When Y3Fe5O12 [Ia-3d] is calculated with rev-vdW-DF2, the formation energy is -2.34 eV/atom. Experiment gives it a formation enthalpy of -4980 kJ/mol (cubic garnet, powder, 298 K, oxide melt drop solution calorimetry).
When Bi₂SbSe₄ [C2/m] is calculated with r2SCAN+rVV10, the formation energy is -0.25 eV/atom.
We ran r2SCAN meta-GGA on BiGa₂Cs₂AsO [Cm] and found that its formation energy is -0.86 eV/atom.
When Eu₄OI₆ [P6₃mc] is calculated with r2SCAN+rVV10, the formation energy is -2.12 eV/atom.
When WTi₂C₂Si [P6̄m2] is calculated with MS-B86bl, the formation energy is -0.59 eV/atom.
We ran TM on Hf₄Sc [I4/m] and found that its formation energy is 0.09 eV/atom.
We ran r2SCAN meta-GGA on L21 Co₂MnSi and found that its formation energy is -0.51 eV/atom. Experiment gives Co2MnSi (Fm-3m) a formation enthalpy of -169.6 kJ/mol (powder, 298 K, high-temperature direct synthesis calorimetry).
We ran HSE06 hybrid DFT on AlTaSi [Fdd2] and found that its formation energy is -0.43 eV/atom.